MgHgSe$_2$ (space group Cm, No. 8) | HSE03 | calculated band gap: 1.30 eV
VMoMnFeAl (space group R3m) | r²SCAN | calculated band gap: 0.00 eV
InGa2AlP4 (space group P-4m2) | revM06 | calculated band gap: 3.38 eV
MgAu$_5$ (space group P$\bar{6}$2m, No. 189) | HSEsol | calculated band gap: 0.00 eV
CdMg5SSe5 (space group P3m1) | HSE06 | calculated band gap: 3.21 eV
MnP-type molybdenum monoarsenide (space group Pnma, No. 62), uniaxially strained by +1.5% along [010], zero transverse strain | r2SCAN+rVV10 | calculated band gap: 0.00 eV
Zr$_3$Se$_4$Te$_2$ (space group P3m1, No. 156) | HSE06+D3(BJ) | calculated band gap: 0.00 eV
cesium sodium indium chloride (Cs$_2$NaInCl$_6$) (space group Fm$\bar{3}$m, No. 225) | HSE06 | calculated band gap: 4.52 eV; vs experiment: optical gap = 4.9 eV (powder, UV-vis absorption)
Mg$_2$NiZn (space group Fm$\bar{3}$m, No. 225) | HSE06 | calculated band gap: 0.00 eV
Y4SnTe3 (space group Cmmm) | HSE06 | calculated band gap: 0.00 eV
SrIn$_2$P$_2$ (space group P6$_3$/mmc, No. 194) | GW (G0W0@r2SCAN) | calculated band gap: 1.12 eV
Sr2Mg2ZnHg3Si4 (space group Pm) | HSE06 | calculated band gap: 0.00 eV
C$_4$H$_{20}$B$_4$Cl$_2$N$_2$O$_6$ (space group P$\bar{1}$, No. 2) | TASK | calculated band gap: 4.97 eV
PaOTe (space group P4/nmm, No. 129) | HSE06 | calculated band gap: 0.44 eV
AgCuGa$_2$Te$_2$S$_2$ (space group C2, No. 5) | HSE06 | calculated band gap: 1.05 eV
Co$_3$Pt$_3$Cu (space group Cm, No. 8) | PBEsol+DMFT | calculated band gap: 0.00 eV